First-principles data

Formula & Space group & Theory & Result & experimental value \\
\hline
Cs2BaInBi2 & Pmc21 & r2SCAN+rVV10 & E$_{hull}$ 33 meV atom⁻¹; E$_{coh}$ 2.61 eV/atom; DOS at E$_{F}$ 0.17 per eV per atom; bare electronic specific heat coefficient γ 2.34 mJ/(mol K²); density 6.18 g/cc; spin-orbit-corrected formation energy per atom -0.684 eV/atom & - \\
GaCa$_{2}$SrO & P4/mmm & DFT (r2SCAN) & E$_{hull}$ 61 meV atom⁻¹; E$_{coh}$ 3.78 eV/atom; DOS at E$_{F}$ 0.57 per eV per atom; bare electronic specific heat coefficient γ 6.70 mJ/(mol K²); density 3.59 g/cc & - \\
V5MoRu4 & P4/mmm & DFT (r2SCAN) & E$_{hull}$ 22 meV atom⁻¹; E$_{coh}$ 5.72 eV/atom; DOS at E$_{F}$ 0.89 per eV per atom; bare electronic specific heat coefficient γ 21.0 mJ/(mol K²); density 9.23 g/cc & - \\
hexagonal FeGe & P6/mmm & PBEsol+DMFT & γ$_{el}$ 51.92 mJ/(mol K²) & FeGe (P213): Sommerfeld coefficient = 10.6 mJ/(mol K²) (at low temperatures, from the heat capacity, on single crystals) \\
ErRh3Si2 & P6/mmm & DFT (r2SCAN) & E$_{hull}$ 55 meV atom⁻¹; DOS at E$_{F}$ 0.25 per eV per atom; bare electronic specific heat coefficient γ 3.48 mJ/(mol K²); density 9.38 g/cc & - \\
Al$_{9}$Ag$_{4}$Sr & I4/mcm & DFT (r2SCAN) & E$_{hull}$ 37 meV atom⁻¹; E$_{coh}$ 3.36 eV/atom; DOS at E$_{F}$ 0.40 per eV per atom; bare electronic specific heat coefficient γ 13.2 mJ/(mol K²); density 4.89 g/cc & - \\
Pd$_{4}$Zr$_{3}$Sb$_{4}$ & Pm & DFT (r2SCAN) & E$_{hull}$ 75 meV atom⁻¹; E$_{coh}$ 4.73 eV/atom; DOS at E$_{F}$ 0.19 per eV per atom; bare electronic specific heat coefficient γ 5.1 mJ/(mol K²); density 8.52 g/cc; spin-orbit-corrected formation energy per atom -0.753 eV/atom & - \\
YMnNiP2 & I-4m2 & PBEsol+DMFT & γ$_{el}$ 18.835 mJ/(mol K²) & - \\
Al$_{4}$Sr$_{11}$BaO$_{16}$F$_{4}$ & P422 & DFT (r2SCAN) & S$_{vib}$(50 K) 68 J/(mol K); S$_{vib}$(100 K) 248 J/(mol K); S$_{vib}$(200 K) 601 J/(mol K); S$_{vib}$(298 K) 875 J/(mol K); S$_{vib}$(600 K) 1433 J/(mol K); S$_{vib}$(1000 K) 1876 J/(mol K) & - \\
PtIr$_{2}$Mg$_{8}$ & Immm & DFT (r2SCAN) & E$_{hull}$ 29 meV atom⁻¹; E$_{coh}$ 3.48 eV/atom; DOS at E$_{F}$ 0.37 per eV per atom; bare electronic specific heat coefficient γ 9.6 mJ/(mol K²); density 6.64 g/cc; spin-orbit-corrected formation energy per atom -0.408 eV/atom & - \\
Al$_{5}$Ni$_{2}$Co$_{2}$Rh & P4/mmm & PBEsol+DMFT & γ$_{el}$ 21.34 mJ/(mol K²) & - \\
PtSnV$_{2}$S$_{8}$ & P3m1 & PBEsol+DMFT & γ$_{el}$ 53.84 mJ/(mol K²) & - \\